## cubic YMgZn₂ in Fm-3m, cubic
DFT (r2SCAN) results
Drude plasma energy ħΩ_p: 5.67 eV
rms electron group velocity at E_F: 8.81 ×10⁵ m/s
bulk resistivity × electron mean free path: 13.6 ×10⁻¹⁶ Ω m²

## monoclinic Cs₂K₃TlF₆ in C2/m, monoclinic
r2SCAN shifted to the HSE06 gap results
direct absorption edge (α = 1 μm⁻¹): 5.39 eV
theoretical absorption threshold measured from the band-gap energy: 0.02 eV
direct absorption edge (α = 10 μm⁻¹): 5.39 eV
direct absorption coefficient at 589 nm: 0.00 per μm
ideal solar conversion efficiency of a 0.5 micron thick PV cell without phonon-assisted absorption: 0.0 %

## monoclinic AgCuSbTe₃ in P2₁/m, monoclinic
hybrid DFT (HSE06) results
theoretical band gap including spin-orbit coupling: 0.00 eV

## rhombohedral MgZnTi₂O₆ in R3, rhombohedral
DFT (r2SCAN) results
modulus of rigidity (G): 81 GPa
Young's modulus (Y): 211 GPa

## monoclinic Li₄MnCr₃(PO₄)₄ in Pm, monoclinic
r2SCAN+U results
electron effective mass: 2.80 m_0

## rhombohedral Sc₆WO₁₂ in R-3, rhombohedral, oxygen monovacancy, Wyckoff position 18f (0.02, 0.22, 0.39), at the chemical potential limit most favorable to the defect
r2SCAN with HSE06 band edges results
remark: further charges may be stable
formation energy ΔE_f with the Fermi level at the center of the bandgap: -0.23 eV

## TaN in I41md, holes
r2SCAN with spin–orbit coupling results
remark: The undoped crystal's own electrons and holes change the coefficient by 10 μV/K or more up to 10¹⁸ per cm³ at 600 K and up to 10¹⁹ at 900 K, and the second set's often at heavier doping and lower temperature too. Those values hang on the gap, and on giving electrons and holes the same relaxation time. r2SCAN usually makes a gap too narrow. HSE06 gives these bands a gap of 0.75 eV
Seebeck coefficient at 900 K and a carrier concentration of 1e+18 cm⁻³: 163 μV/K
Seebeck coefficient at 900 K and a carrier concentration of 1e+19 cm⁻³: 281 μV/K
Seebeck coefficient at 900 K and a carrier concentration of 1e+20 cm⁻³: 164 μV/K
Seebeck coefficient at 900 K and a carrier concentration of 1e+21 cm⁻³: 104 μV/K

## cubic HfZr₃Co₄Fe₄In₄ in P-43m, cubic
DFT (PBEsol) results
remark: without LO-TO splitting
highest optical phonon frequency at Γ: 245 cm⁻¹

## tetragonal SrLa₂MgRh in P4/mmm, tetragonal
DFT (r2SCAN) results
Sr 4d partial density of states at the Fermi level per eV per Sr atom: 0.57
La 5d partial density of states at the Fermi level per eV per La atom: 0.73
La 4f partial density of states at the Fermi level per eV per La atom: 0.060
Rh 4d partial density of states at the Fermi level per eV per Rh atom: 0.15

## monoclinic LiErO₂, 600 K
DFT (r2SCAN) results
ω at 50% κ_ph accumulation (100 nm grains): 67 cm⁻¹
ω at 90% κ_ph accumulation (100 nm grains): 310 cm⁻¹

## triclinic Ag₃AuTe₂ in P-1, triclinic
hybrid DFT (HSE06) results
theoretical E_gap: 0.00 eV
experimental value: Ag3AuTe2 (cubic petzite, I4132): band gap 0.58 eV (powder, 300 K, UV-Vis-NIR diffuse reflectance)

## rhombohedral NiRh₄Ga₃ in R-3m, rhombohedral
DFT (r2SCAN) results
mean atomic volume: 13.2 Å^3/atom

## rhombohedral Pm₃₁AsN₃₀ in R-3, rhombohedral
DFT (r2SCAN) results
mean atomic volume: 16.9 Å^3/atom

## In₀.₀₆₂₅Ga₀.₉₃₇₅P₀.₇₅Sb₀.₂₅/GaAs heterojunction (substrate: GaAs(001))
HSE06 with spin–orbit coupling results
VBM of the first layer relative to the second layer: 0.068 eV
theoretical band gap E_g of the first layer: 1.531 eV
theoretical band gap E_g of the second layer: 1.304 eV

## zircon-type YAsO4 in I41/amd
DFT (r2SCAN) results
bulk modulus B: 140 GPa
experimental value: bulk modulus 142 GPa (zircon, powder, 300 K, high-pressure XRD)

## monoclinic SmBiO₄ in C2/c, monoclinic
DFT (r2SCAN) results
mass density: 8.46 g/cm^3
ΔE vs. competing phases: 7 meV per atom

## orthorhombic ErAu in Cmcm, orthorhombic
DFT (r2SCAN) results
second-order elastic constant C44: 33.2 GPa
second-order elastic constant C55: 51.3 GPa
second-order elastic constant C66: 1.1 GPa

## tetragonal SmCuP₂ in I4/mmm, tetragonal
hybrid DFT (HSE06) results
intrinsic Seebeck coefficient at 300 K: 0 μV/K
intrinsic Seebeck coefficient at 600 K: -3 μV/K
intrinsic Seebeck coefficient at 900 K: -7 μV/K

## hexagonal Sc₃Au₂In₃ in P-62m, hexagonal
DFT (r2SCAN) results
real dielectric function ε_1(633 nm): -2.5
imaginary part of the relative permittivity at 633 nm: 18

## triclinic C₉H₆O₇Sr in P-1, triclinic, positive charge carriers (holes)
r2SCAN with spin–orbit coupling results
remark: The holes are so heavy that they may hop rather than move in bands, which the calculation assumes
Seebeck coefficient at 600 K and a carrier concentration of 1e+18 cm⁻³: 743 μV/K
Seebeck coefficient at 600 K and a carrier concentration of 1e+19 cm⁻³: 544 μV/K
Seebeck coefficient at 600 K and a carrier concentration of 1e+20 cm⁻³: 346 μV/K
Seebeck coefficient at 600 K and a carrier concentration of 1e+21 cm⁻³: 146 μV/K

## film of Pd₇Se₄ (010) on ZrS₃ (001)
r2SCAN+rVV10 results
minimum interfacial distance: 2.34 Å
interface dipole barrier: -0.169 eV

## trigonal Ba₂H₃Br in P-3m1, trigonal, (10-10) slab, terminated by half a plane of HBr over BaH
DFT (r2SCAN) results
γ_surf: 0.51 J m⁻²

## tetragonal Cu₂WTe₄ in P-42m, tetragonal, 600 K
r2SCAN+rVV10 results
ω at 50% κ_ph accumulation (100 nm grains): 34 cm⁻¹
ω at 90% κ_ph accumulation (100 nm grains): 85 cm⁻¹

## hexagonal Nb₄SnC₂N in P-6m2, hexagonal
DFT (r2SCAN) results
volume-normalised absorption cross-section of a small spherical particle in water over 400–700 nm: 14 μm²/μm³
volume-normalised absorption cross-section of a small spherical particle in water over 700–1350 nm: 6.1 μm²/μm³